* fluorite-type LuH2 [Fm-3m], +0.75% biaxial strain in the (001) plane: GGA-PBEsol lowest q = 0 optical phonon frequency ν_opt (minus sign if imaginary) 986.0 cm^-1, phonon contribution to the basal-plane electrical resistivity at 300 K 11.95 μΩ·cm, phonon contribution to the c-axis resistivity at 300 K 12.12 μΩ·cm, electron-phonon coupling constant λ 0.273, electron MFP at 300 K 11.63 nm; vs experimental value: unstrained LuH2 (cubic fluorite, Fm-3m): resistivity 9.3 μΩ cm (295 K, four-probe resistivity)
* δ-AuSn: GGA-PBEsol (remark: without LO-TO splitting) highest Γ-point phonon frequency 162 cm^-1
* Ni2B6O11 [C2]: r²SCAN+U theoretical density 4.06 g/cm^3, formation energy with respect to competing phases 34 meV atom⁻¹
* scandium technetium carbide ScTcC₂ [P6₃/mmc]: r²SCAN theoretical density 6.50 g/cm^3, E_coh 6.80 eV/atom, density of states at the Fermi level 0.083 per eV per atom
* BaSbO₃ [Fm3̄m]: r²SCAN theoretical density 6.68 g/cm^3, formation energy with respect to competing phases 70 meV atom⁻¹, E_coh 4.82 eV/atom
* 3R-zirconium dichloride: HSE06+D3 (remark: without LO-TO splitting) highest Γ-point phonon frequency 360 cm^-1
* PbSc₂Br₆Cl₂ [P2]: r²SCAN ε_inf 3.95, min. optical phonon freq. 18 cm^-1, top of the phonon spectrum at Γ with the LO–TO correction applied 334 cm^-1, total hyperbolic bandwidth 168 cm^-1, lowest IR-active phonon frequency 33 cm^-1
* thallium uranium oxide Tl₆UO₁₂ [R3̄]: r²SCAN net magnetization 0.00 μB/atom
* LiH [P63/mmc]: r²SCAN volume 8.2 Å^3/atom; vs experimental value: LiH (Fm-3m): volume 8.16 Å³/atom (diffraction)
* NaCl-type calcium telluride, (001) biaxial strain, ε = +1%: r²SCAN volume 33.1 Å^3/atom; vs experimental value: unstrained CaTe (Fm-3m): volume 31.93 Å³/atom (diffraction)
* ordered Zr₀.₅Ti₁.₅VN₃ [Pmm2]: GFN1-xTB (tight binding) bulk modulus B0 234 GPa
* α-GeTe [R3m]: r²SCAN lowest q = 0 optical phonon frequency ν_opt (minus sign if imaginary) 103.9 cm^-1
* ordered K₀.₅Li₀.₅Sn [C2/c], nonmagnetic calculation: r²SCAN theoretical density 3.51 g/cm^3, E_coh 2.50 eV/atom
* NpAsTe [P4/nmm]: GGA-PBE net magnetization 0.00 μB/atom
* zirconium diiodide [P6₃/mmc], temperature: 300: Boltzmann equation in PET-MAD, on a structure that the potential relaxed and DFT didn't average phonon thermal conductivity at 300 K from Boltzmann transport with an ML potential 8.20 W/mK, maximum directional lattice thermal conductivity κ_lat at T = 300 K (BTE with MLIP force constants) 12.02 W/mK, lattice thermal conductivity along the least conductive direction at 300 K (BTE, machine-learned potential) 0.57 W/mK, κL,max/κL,min at 300 K (MLIP, BTE) 21.01, average lattice thermal conductivity without isotope scattering at 300 K from the Boltzmann transport equation with a machine-learned interatomic potential 8.26 W/mK, average phonon broadening relative to mode frequency at 300 K from the BTE with a machine-learning force field 0.8 %
* potassium lithium magnesium hydride K₂Li₂Mg₃H₁₀ [I4/mmm]: r²SCAN formation energy -0.36 eV/atom